DFT (r2SCAN) run on Mg3SrGeN4 [I41/a, tetragonal] finished: CBM effective mass = 0.27 mₑ
r²SCAN+rVV10 run on YLaGeCl2 [P3m1, trigonal] finished: CBM effective mass = 0.39 mₑ
LAK run on Bi2O2Se [I4/mmm, tetragonal], applied [001]–[100] shear of +2.25% finished: CBM effective mass = 0.20 mₑ [experiment: unstrained Bi2O2Se (I4/mmm): electron mass = 0.13 m_e (in the basal plane, Shubnikov-de Haas oscillations)]
DFT (r2SCAN) run on δ-AlLiO2 finished: CBM effective mass = 0.47 mₑ